Calculated properties

formula & symmetry & case & experiment & method & volume per atom [Å3/atom] \\
\hline
triclinic Y$_{2}$Te$_{5}$O$_{13}$ & P$\bar{1}$, #2 & - & - & r2SCAN+U & 15.6 \\
NaCl-type gallium telluride & - & -1% [111] uniaxial strain & unstrained GaTe (C2/m): volume = 29.94 Å³/atom (diffraction) & revTPSS & 24.5 \\
cubic Ir$_{3}$Cr & Pm$\bar{3}$m, #221 & - & - & optPBE-vdW & 14.1 \\
Rb2SeCl6 & Fm-3m & - & volume = 27.59 Å³/atom (diffraction) & vdW-DF-cx & 27.7 \\
Hg3Se2Te & C2 & - & - & DFT (PBEsol) & 27.1 \\
tetragonal Au$_{4}$AgCu$_{5}$ & P4/mmm, #123 & - & - & r2SCAN meta-GGA & 14.5 \\
trigonal MgBiTeI$_{3}$ & P3m1, #156 & - & - & r2SCAN+rVV10 & 36.7 \\
cubic W$_{5}$V$_{3}$ & Im$\bar{3}$m, #229 & -1.5% biaxial strain parallel to (110) & - & DFT (PBEsol) & 14.4 \\
Zr4NiSn & P4/mcc & - & - & r2SCAN meta-GGA & 20.9 \\
monoclinic CuRhS$_{2}$O$_{8}$ & C2/m, #12 & - & - & r2SCAN meta-GGA & 11.5 \\
monoclinic TiS$_{2}$Cl$_{2}$ & C2/m, #12 & - & - & r2SCAN+rVV10 & 21.2 \\
Sr2AlO3Cl & P4/nmm & - & - & r2SCAN meta-GGA & 15.2 \\
tetragonal Mo$_{5}$W$_{4}$Nb & P4/mmm, #123 & - & - & DFT (PBEsol) & 15.7 \\
monoclinic U$_{3}$Cs$_{4}$Si$_{4}$O$_{17}$ & Cm, #8 & - & U3Cs4Si4O17 (C2/m): volume = 17.72 Å³/atom (293 K, diffraction) & r2SCAN+U & 17.9 \\
tetragonal GaBe$_{2}$CuSe$_{4}$ & I$\bar{4}$, #82 & - & - & r2SCAN meta-GGA & 19.3 \\
rhombohedral CoSr$_{2}$Ge & R3m, #160 & - & - & DFT (PBEsol) & 29.8 \\
Sn4As2Se & R-3m & - & - & r2SCAN+rVV10 & 25.7 \\
rhombohedral Sn$_{7}$Cr$_{8}$La$_{21}$C$_{12}$ & R3m, #160 & - & - & r2SCAN meta-GGA & 24.1 \\
Gd2Ti2O7 & Fd-3m & - & - & r2SCAN+U & 12.0 \\
h-terbium indate & - & - & volume = 14.14 Å³/atom (273 K, diffraction) & LAK & 14.5 \\
trigonal rhodium dioxide & P$\bar{3}$m1, #164 & - & - & r2SCAN meta-GGA & 11.7 \\
Li5NbO5 & C2/m & - & - & r2SCANh & 9.6 \\
TiVO4 & P212121 & - & - & HSE06 hybrid DFT & 10.4 \\
ScHf2TaCo8 & R3m & - & - & r2SCAN meta-GGA & 13.4 \\
In2B2AsSb3 & P-4m2 & - & - & HSEsol & 23.5 \\
trigonal AlNi$_{3}$O$_{6}$ & P$\bar{3}$m1, #164 & - & - & r2SCAN+U & 9.9 \\
rhombohedral Sn$_{2}$Rh$_{7}$Sr$_{3}$ & R$\bar{3}$m, #166 & - & - & r2SCAN meta-GGA & 19.6 \\
rhombohedral Zn$_{3}$Ca$_{2}$SSe$_{4}$ & R3m, #160 & - & - & LDA+U & 24.5 \\
rhombohedral HfCu$_{2}$Br$_{6}$ & R$\bar{3}$, #148 & - & - & SevenNet-0 (machine-learned potential) & 30.5 \\
rhombohedral AlNb$_{2}$C & R3m, #160 & - & - & PET-OMat-S (machine-learned potential) & 14.8 \\
TaNbCo4Al2 & P4/mmm & - & - & DFT (PBEsol) & 12.8 \\
Pb5SSe2Te2 & R3m & - & - & DFT-LDA & 29.0 \\